MnUNSe (P4/nmm) / r2SCAN+rVV10 / volume: 17 Å³/atom
magnesium silicide (Fm3̄m), (001) in-plane biaxial strain of -1.6% / PET-MAD-S 1.6+D3(BJ) (machine-learned potential) / volume: 20 Å³/atom [experimental value: unstrained Mg2Si (Fm-3m): volume = 21.22 Å³/atom (diffraction)]
K₃PdF₅ (C2/m) / r2SCAN+rVV10 / volume: 18 Å³/atom
BaPb₂F₆ (P3) / DFT (r2SCAN) / volume: 16 Å³/atom
LiBeAs (Pnma) / hybrid DFT (HSE06) / volume: 14 Å³/atom [experimental value: LiBeAs (P4/nmm): volume = 14.57 Å³/atom (diffraction)]
alpha-diplatinum silicide, (001) in-plane biaxial strain of -3% / DFT (r2SCAN) / volume: 15 Å³/atom [experimental value: unstrained Pt2Si (I4/mmm): volume = 15.49 Å³/atom (diffraction)]
Al4SbAs3 (I-42m) / DFT-PBE / volume: 25 Å³/atom
NaAg₂SI (P4/mbm) / r2SCAN+rVV10 / volume: 24 Å³/atom
Sc₂ZrSi₂ (Pmc2₁), spin polarization neglected / DFT (r2SCAN) / volume: 19 Å³/atom
ferric vanadate (F4̄3m) / DFT (r2SCAN) / volume: 23 Å³/atom [experimental value: FeVO4 (Cmcm): volume = 11.86 Å³/atom (diffraction)]
BiIn₁₁Ge₁₂O₄₂ (P3̄m1) / DFT (r2SCAN) / volume: 11 Å³/atom
AlP₃N₄ (P4̄3m) / PET-OMat-S (machine-learned potential) / volume: 12 Å³/atom
BaFe₄O₇ (P312) / r2SCAN+U / volume: 13 Å³/atom [experimental value: BaFe4O7 (P63/m): volume = 13.27 Å³/atom (diffraction)]
boron nitride (F4̄3m) / DFT-PBEsol / volume: 6 Å³/atom [experimental value: volume = 5.91 Å³/atom (diffraction)]
B₂AsSb (P4̄m2), at 8 GPa / PBEsol+D3(BJ) / volume: 14 Å³/atom
Hf₂CN (P4/mmm) / DFT-PBEsol / volume: 12 Å³/atom